Computed values

Calculations on Sr₃CaPtO₆ (space group R3̄c, No. 167) with r2SCAN+SOC yield a valence spin splitting of 0.00 meV, a valence spin splitting coefficient α of 0.00 eV Å, a conduction spin splitting of 0.00 meV and a conduction spin splitting coefficient α of 0.00 eV Å. Calculations on InVO₄-I with r2SCAN meta-GGA yield a bulk modulus of 131 GPa. As measured, InVO4 (Cmcm) has a bulk modulus of 69 GPa (powder, synchrotron X-ray diffraction in a diamond-anvil cell). With r2SCAN+rVV10 with HSE06 band edges, we obtain for a vacancy on the S sublattice in ordered BaSe₀.₂₅S₀.₇₅ (space group Cmmm, No. 65) (4e (0.25, 0.25, 0), under optimal growth conditions for forming this defect) (remark: further charges may be stable) a formation energy with Fermi level in mid gap of -1.31 eV. With r2SCAN meta-GGA, we obtain for BaPbTiNbO₆ (space group I4/mmm, No. 139) (at 4.5 GPa) a lattice constant a of 5.654 Å, a lattice constant c of 15.99 Å, a density of 7.555 g/cm³, a mean distance to the nearest neighbour of 2.143 Å, a shortest distance from O to its first shell of neighbours of 1.985 Å and a longest distance from O to its first shell of neighbours of 2.012 Å. Calculations on a neutral Ge-on-Si antisite (4-fold site) in ordered LaNi₂Ge₀.₅Si₁.₅ (space group P4̄m2, No. 115) (30 atoms per supercell) with MVS yield a density of states within about 0.4 eV of the Fermi level of 0.619 states/eV per atom. With r2SCAN meta-GGA, we obtain for the Mössbauer hyperfine parameters of 119Sn in Ba₂Zn₄Ga₃Sn (space group P4̄m2, No. 115) an isomer shift against CaSnO3 or SnO2 (Sn) of 2.09 mm/s, a quadrupole splitting (Sn) of 1.29 mm/s, a field gradient Vzz (Sn) of -15.5 ×10²¹ V/m² and a field gradient's asymmetry (Sn) of 0.00. With r2SCAN meta-GGA, we obtain for Ba3Pt4Ge4 (space group Immm) a width of hyperbolic range of 0.00 eV and a mean interband ε2 from 800 to 2500 nm of 29. Calculations on the Si (001)–ZrSi interface, with interfacial Ca with r2SCAN meta-GGA yield an interface energy of 1.32 J/m². Calculations on ThIrGa (space group P6̄2m, No. 189) with r2SCAN meta-GGA yield a rms displacement at 298 K (Th, c) of 0.073 Å, a rms displacement at 298 K (Th, perpendicular to c) of 0.073 Å, a rms displacement at 298 K (Ir, c) of 0.071 Å, a rms displacement at 298 K (Ir, perpendicular to c) of 0.086 Å, a rms displacement at 298 K (Ga, c) of 0.075 Å and a rms displacement at 298 K (Ga, perpendicular to c) of 0.086 Å. With r2SCAN+D4, we obtain for Be₂SiO₄ (space group R3̄, No. 148) a bulk modulus of 193 GPa. When it is measured, the bulk modulus is 201 GPa (phenakite, single crystal, isothermal, single-crystal XRD compression). Calculations on Mg₃Rh₂Ga₂ (space group R3̄m, No. 166) with r2SCAN meta-GGA yield a nearest neighbours (Rh–Ga) of 2.52 Å, a nearest neighbours (Mg–Rh) of 2.79 Å and a nearest neighbours (Mg–Mg) of 2.81 Å. With the study of a defect (r2SCAN, against HSE06's band edges), we obtain for Ni in an interstitial position in ordered CuGa₀.₅Al₀.₅S₂ (space group I4̄, No. 82) a defect's formation energy in mid-gap, under the growth that favours it of 1.74 eV and an interstitial's formation energy in mid-gap, from its element of 1.67 eV.